First-principles data

DFT-HSE06 run on (001) Mg2Ni3O8 surface (C2/m, no. 12), terminated by O over O and 2 Ni, from the bulk band edges finished: VBM depth below vacuum = 8.41 eV
DFT-r2SCAN run on erbium disilicide (Cmcm, no. 63) finished: single-crystal elastic constant C11 = 152 GPa, single-crystal elastic constant C12 = 72.6 GPa, single-crystal elastic constant C13 = 54.9 GPa, single-crystal elastic constant C22 = 107 GPa, single-crystal elastic constant C23 = 57.2 GPa, single-crystal elastic constant C33 = 207 GPa
DFT-r2SCAN run on dicalcium stannate (I4/mmm, no. 139) finished: atomic volume = 13.8 Å³ per atom [lab value: Ca2SnO4 (Pbam): volume 13.02 Å³/atom (diffraction)]
DFT-r2SCAN run on (010) Y2Cu2Ga surface (C2/c, no. 15), 5.4 Å slab finished: density of states within about 0.2 eV of the Fermi energy = 0.889 states/eV per atom
DFT-r2SCAN run on InAsO4·H2O (P-1, no. 2) finished: band gap pressure coefficient = 31.8 meV/GPa, calculated hydrostatic deformation potential of the gap (dE_g/dlnV) = -1.54 eV, calculated V(∂Eg^dir/∂V) = -1.37 eV, bulk modulus (K) = 48.6 GPa
DFT-r2SCAN run on Li5Cd7 (C2/m) finished: formation enthalpy = -0.22 eV/atom
DFT-r2SCAN run on PdInGa2 (Cmcm, no. 63) finished: single-crystal elastic constant C11 = 110 GPa, single-crystal elastic constant C12 = 78.8 GPa, single-crystal elastic constant C13 = 77.6 GPa, single-crystal elastic constant C22 = 198 GPa, single-crystal elastic constant C23 = 42.2 GPa, single-crystal elastic constant C33 = 133 GPa
r2SCAN+rVV10 run on Cs3Nd2ScTe6 (C2/m, no. 12) finished: electron DOS effective mass = 1.4 mₑ, conduction-band effective DOS at 300 K = 4.1e+19 cm^-3, ΔE to next CB = 0.17 eV, valence-band hole effective mass = 0.54 mₑ, valence-band density-of-states effective mass = 0.97 mₑ, 300 K effective density of valence-band states NV = 2.4e+19 cm^-3